{"formula": "Lu2PS", "sg": "P4/mmm, tetragonal", "xc": "DFT-r2SCAN", "volume [Å³/atom]": 20}
{"formula": "niccolite (nickel arsenide)", "experimental value": "volume 14.07 Å³/atom (diffraction)", "xc": "DFT-PBEsol", "volume [Å³/atom]": 14}
{"formula": "K2PoI6", "sg": "Fm-3m, cubic", "xc": "r²SCAN+rVV10", "volume [Å³/atom]": 44}
{"formula": "ZrCrGe", "sg": "Pnma, orthorhombic", "xc": "DFT-r2SCAN", "volume [Å³/atom]": 17}
{"formula": "SrCaHf2O6", "sg": "R3, rhombohedral", "xc": "PBE0", "volume [Å³/atom]": 13}
{"formula": "AgReS4", "sg": "I222, orthorhombic", "xc": "r²SCAN+rVV10", "volume [Å³/atom]": 24}
{"formula": "Li3Fe2P3O8", "sg": "Pm", "xc": "r²SCAN+U", "volume [Å³/atom]": 12}
{"formula": "LiSi6S", "sg": "R-3m, rhombohedral", "xc": "r²SCAN+rVV10", "volume [Å³/atom]": 19}